| crystal | space group | system | functional | remark | result | measured |
|---|---|---|---|---|---|---|
| In1 P1 Ti2 | P6$_{3}$/mmc, hexagonal | - | r²SCAN | - | DOS near E$_{F}$ (about ±0.2 eV) 0.453 states/eV per atom | - |
| Bi1 Gd3 O14 Rh4 | R$\bar{3}$m, rhombohedral | - | r²SCAN | - | Gd magnetic moment 6.83 Bohr magnetons | - |
| Fe1 Mo1 V2 | Fm$\bar{3}$m, cubic | - | HISS | without LO-TO splitting | highest phonon wavenumber at q = 0 (without LO–TO splitting) 298 cm⁻¹ | - |
| In1 Ti6 Zn5 | Immm, orthorhombic | - | r²SCAN | - | calculated band-gap energy 0.00 eV | - |
| Au2 La1 Zn2(100) surface | I4/mmm, tetragonal | 4.1 Å film | r²SCAN | doubtful | DOS near E$_{F}$ (about ±0.2 eV) 0.714 states/eV per atom | - |
| 18R-SnSe2 | R-3m | - | rev-vdW-DF2 | - | volume per atom 26.2 Å³/atom | SnSe2 (P-3m1): volume 25.73 Å³/atom (diffraction) |
| F6 Hg2 Tc1 Tl1 | P2$_{1}$/m, monoclinic | - | r2SCAN+rVV10 | - | principal EFG component V$_{zz}$ at the Tl site -19.3 ×10²¹ V/m²; principal EFG component V$_{zz}$ at the Tc site 3.37 ×10²¹ V/m²; magnitude of the Tc quadrupole coupling constant 10.5 MHz; maximum technetium nuclear quadrupole resonance (NQR) frequency 1.75 MHz | - |
| WMoC (73.3% W) | P$\bar{6}$m2, hexagonal | disordered solid solution | r²SCAN | - | ΔH$_{f}$ -0.17 eV/atom | - |
| Co4 Cu1 Ge5 Nb3 Ti2 | C2, monoclinic | - | r²SCAN | - | G-modulus 99 GPa; tensile modulus 249 GPa | - |
| Ni7 Pd1 Si8 | P$\bar{1}$, triclinic | - | r²SCAN | - | avg. on-site spring constant k of Ni 166 N/m; avg. on-site spring constant k of Pd 202 N/m; avg. on-site spring constant k of Si 167 N/m | - |
| Cs1 K3 O5 Sb2 | Cm, monoclinic | - | r²SCAN | - | effective mass of electrons 1.90 m_e | - |
| Br1 Cu1 O2 Sr2 | R$\bar{3}$m, rhombohedral | at 300 K | r²SCAN | - | median heat-carrier MFP 20 nm; thermal-conductivity-weighted median phonon group velocity 2.0 km/s; thermal-conductivity-weighted median phonon lifetime 9.7 ps | - |
| Ta2NbW8 | C2/m | - | r²SCAN | - | volume per atom 16.4 Å³/atom | - |
| C3 S6 Ta6 Y1 | C2/m, monoclinic | - | r²SCAN | - | bulk modulus B$_{0}$ 121 GPa | - |
| C$_{6}$H$_{6}$BrCdNO$_{3}$ | P$\bar{1}$, triclinic | - | r2SCAN+rVV10 | - | m$_{h}$* along b 2.7 m_e; m$_{h}$ at 8° to the (001) plane normal 6.2 m_e; hole effective mass at 2° from the a* axis 24 m_e | - |
| Al1 Ge1 Na1 | P4/nmm, tetragonal | p-type conduction | HSE06+SOC | - | thermopower S with 1e+18 carriers/cm³ at 600 K 50 uV/K; thermopower S with 1e+19 carriers/cm³ at 600 K 51 uV/K; thermopower S with 1e+20 carriers/cm³ at 600 K 60 uV/K; thermopower S with 1e+21 carriers/cm³ at 600 K 58 uV/K | - |
| Ce2 In1 Pt2 | P4/mbm, tetragonal | - | HSE06 | doubtful: it includes the strain energy of another functional's geometry | ΔH$_{f}$ -1.15 eV/atom | - |
| Bi1 In1 Sn2 | P4/mmm, tetragonal | - | r2SCAN+rVV10 | - | d$_{NN}$(In–Bi) 3.40 Å; nearest-neighbour spacing d(Sn–Sn) 3.40 Å | - |
| CdSb2 | P43212 | - | PBEsol | - | Debye temperature from elastic wave velocities 170.8 K | - |
| junction between Sr$_{0.5}$Ca$_{0.5}$TiO$_{3}$ and KTaO$_{3}$ grown on KTa$_{0.5}$Sb$_{0.5}$O$_{3}$(001) | - | - | a dielectric-dependent hybrid+SOC | - | VBM of the first layer relative to the second layer 0.368 eV; calculated bandgap of the first layer 3.61 eV; calculated bandgap of the second layer 3.78 eV | - |
| H1 Rb1 Sn1 | Ama2, orthorhombic | on the lattice of KSnH | r²SCAN | - | lowest optical phonon frequency at Γ (imaginary shown as negative) 50.51 cm⁻¹ | - |
| Ga2 In1 Mo1 O6 | C2/c, monoclinic | - | r2SCAN+U | - | average QTAIM charge of In 1.97 e; average QTAIM charge of Ga 1.94 e; average QTAIM charge of Mo 2.01 e; average QTAIM charge of O -1.31 e | - |
| P-3m1 BaMg2P2(0001) on P63/mmc BN(0001) | - | - | r2SCAN+rVV10 with HSE06 band edges | - | VBM of the film relative to the substrate 2.94 eV; CBM of the film relative to the substrate -0.82 eV | - |
| Li4 O6 Os1 Y1 | C2, monoclinic | - | r²SCAN | - | hole band mass in a direction inclined at 6° to [100] 4.7 m_e; m$_{h}$ at 6° to the (001) plane normal 11 m_e; m$_{h}$* along b 13 m_e | - |
| Heusler ScPd2In | Fm-3m | - | r²SCAN | - | average QTAIM charge of Sc 1.64 e; average QTAIM charge of Pd -0.99 e; average QTAIM charge of In 0.33 e | - |
| BaCuAs | P63/mmc | - | HSE06+SOC | - | intrinsic Seebeck coefficient at 300 K 51 uV/K; intrinsic Seebeck coefficient at 600 K 26 uV/K; intrinsic Seebeck coefficient at 900 K 29 uV/K | - |
| Al2 Ca1 N4 Si1 | Pmn2$_{1}$, orthorhombic | - | r²SCAN | - | dE_g/dP 31.0 meV/GPa; calculated volume deformation potential of the band gap a$_{V}$ -5.52 eV; calculated hydrostatic deformation potential of the lowest direct gap (dE/d ln V) -5.89 eV; bulk modulus of elasticity 178 GPa | - |
| C$_{12}$H$_{13}$N$_{7}$O$_{3}$ | P$\bar{1}$, triclinic | - | r2SCAN+rVV10 | - | m$_{h}$* at 8° from [111] 3.9 m_e; m$_{h}$* at 16° from [11$\bar{1}$] 11 m_e; hole effective mass at 18° from the a* axis 17 m_e | - |
| Cr1 Cu1 Rh6 | P4/mmm, tetragonal | - | r²SCAN | - | principal EFG component V$_{zz}$ at the Cr site -0.68 ×10²¹ V/m²; asymmetry parameter of the electric field gradient at Cr 0.00; magnitude of the Cr quadrupole coupling constant 2.48 MHz; maximum chromium nuclear quadrupole resonance (NQR) frequency 1.24 MHz; principal EFG component V$_{zz}$ at the Cu site -0.04 ×10²¹ V/m² | - |
| Bi2 In5 Te1 | Cm, monoclinic | - | RPBE | on (001) | double-layer capacitance (RPBE) 16.7 μF/cm²; PZC (RPBE) -0.89 V | - |
| film of As$_{2}$Se$_{3}$(010) on SrSiO$_{3}$(11$\bar{1}$) | - | - | r2SCAN+rVV10 with HSE06 band edges | - | VBM of the film relative to the substrate 2.61 eV; CBM of the film relative to the substrate -1.89 eV | - |
| Cl6 Mg1 Ni1 Rb1 | C2, monoclinic | - | r2SCAN+U+rVV10 | - | net magnetization 0.00 μB/atom | - |